Simulation summary

Formula; Symmetry; Case; measured; Method; Remark; Result
zinc blende carborundum; -; under 10 GPa; SiC (F-43m) at ambient pressure: volume = 10.35 Å³/atom (diffraction); DFT-PBE; -; cell volume per atom 10 Å^3/atom
SbCl2F; P-1; -; -; DD-r2SCANH with spin-orbit coupling; -; DD-r²SCANH direct–fundamental gap difference E_g,dir − E_g 0.55 eV
As3Ga5PSb; R3m; keeping the In5PAs3Sb lattice; -; DFT-PBEsol; -; lowest Γ-point phonon frequency excluding acoustic modes (imaginary reported as negative) 38.30 cm⁻¹
BaBiS2Te; C2; -; -; hybrid DFT (HSE06); -; calculated E_g 0.2 eV
Br2CaINa; Cmcm; -; -; DD-RSH-CAM with spin-orbit coupling; -; calculated difference between the lowest direct and fundamental band gaps (E_dir − E_g) in DD-RSH-CAM 0.03 eV
S3ScTb; Pnma; -; -; a symmetry test for piezoelectricity; -; "highest thin-film figure of merit for energy harvesting (e31,f²/ε) 0.0 GPa; hydrostatic charge constant (d_h) 0.0 pC/N; highest piezoelectric charge constant in shear 0.0 pC/N; maximum thickness-shear mode (TSM) coupling k² 0.0 %"
AlBeInS4; Pnma; -; -; DFT (r2SCAN); -; "volumetric mass density 3.56 g/cm3; formation energy ΔE_cp relative to the most competing phases 17 meV per atom; cohesive energy (E_coh) 4.15 eV/atom"
zinc blende gallium monophosphide; F-43m; (001)-plane biaxial strain: -1.5%; unstrained GaP (F-43m): electron mass = 0.34 m_e (minimum on [100] axis, liquid-helium temperature); PBE+rVV10L; -; electron effective mass 0.32 m0
La3PbTe4; Pm-3m; -; -; DFT-PBE; -; calculated E_g 0.0 eV
Li2ZnCl4; I-42m; -; -; DFT (r2SCAN); -; "high-frequency dielectric constant 2.54; lowest optical phonon frequency at Γ 83 cm⁻¹; maximum zone-center phonon frequency with LO-TO splitting 406 cm⁻¹; average frequency of the IR-active modes 182 cm⁻¹"
FeGaU; P-62m; -; -; DFT (r2SCAN); -; "volumetric mass density 11.70 g/cm3; formation energy ΔE_cp relative to the most competing phases 132 meV per atom; cohesive energy (E_coh) 4.46 eV/atom; total density of states (TDOS) at E_F 1.18 per eV per atom"
Cu2FeO4; Fd-3m; -; -; DFT (r2SCAN); -; cell volume per atom 10 Å^3/atom
MgO3Zn2; I4/mmm; -; -; DFT-PBEsol; -; "cell parameter a 3.012 angstrom; c-axis lattice parameter 12.74 angstrom; volumetric mass density 5.836 g/cm3; average nearest-neighbor distance 2.119 angstrom"
In2PAs; I-42d; (110) surface, 6.3 Å film; -; MACE-MPA-0 (machine-learned potential); -; E_surf 0.5 J/m²
CdI2-type magnesium dibromide; -; atomically thin sheet, number of layers: 2; -; PBE+D3(BJ); -; cleavage energy E_cl 0.2 J/m²
C7Si; P-43m; -; -; DFT-PBEsol; -; "volumetric mass density 3.417 g/cm3; average nearest-neighbor distance 1.626 angstrom; cell parameter a 3.792 angstrom; Si–neighbour distance averaged over the 4 closest atoms 1.758 angstrom; C–neighbour distance averaged over the 4 closest atoms 1.628 angstrom"
AlGa2In2Sb5; Imm2; -; -; SevenNet-l3i5 (machine-learned potential); -; lowest Γ-point phonon frequency excluding acoustic modes (imaginary reported as negative) 33.96 cm⁻¹
TlNbF6; R-3; -; -; r2SCAN, with faces that a learned potential relaxed and DFT didn't; -; E_form of a 5 nm particle from MLFF-relaxed slabs not re-relaxed in DFT -3.078 eV/atom
WMoN; I-4m2; -; -; DFT-PBE; doubtful: it includes the strain energy of another functional's geometry; formation enthalpy -0.3 eV/atom
CsYMgTe2S; Cmcm; -; -; HSE06 under pressure (with r2SCAN+rVV10's cells and pressures); -; derivative of the minimum direct HSE06 bandgap with respect to ln V 1.81 eV
Br2CdI2Zn; Pmm2; -; -; PET-OMAD-S+D3(BJ) (machine-learned potential); -; formation enthalpy -0.9 eV/atom
GaN2Sc; P3m1; -; -; DFT-PBEsol; -; "lowest Γ-point phonon frequency excluding acoustic modes (imaginary reported as negative) 94.35 cm⁻¹; directionally averaged lattice thermal conductivity κ_L at room temperature 51.36 W m-1 K-1; κ_L (⊥ c, 300 K) 60.70 W m-1 K-1; c-axis lattice thermal conductivity at room temperature 32.67 W m-1 K-1; direction-averaged lattice contribution to the thermal conductivity at room temperature with every element isotopically pure 53.44 W m-1 K-1"
MoRu2; I4/mmm; -; -; DFT-PBEsol; -; "basal-plane resistivity scaling figure of merit (ρ_0λ) 4.000 10⁻¹⁶ Ω m²; ρ × λ parallel to the c axis 5.206 10⁻¹⁶ Ω m²"
Al2KPt2; I4/mmm; -; -; the learned potential PET-MAD, at its own relaxed structure and not DFT's; -; "volume after relaxation with a machine learning potential 20.11 Å^3/atom; MLFF-predicted E_form after MLFF relaxation -0.691 eV/atom; formation energy with respect to competing phases, with relaxations and energies from the same ML interatomic potential 193 meV per atom"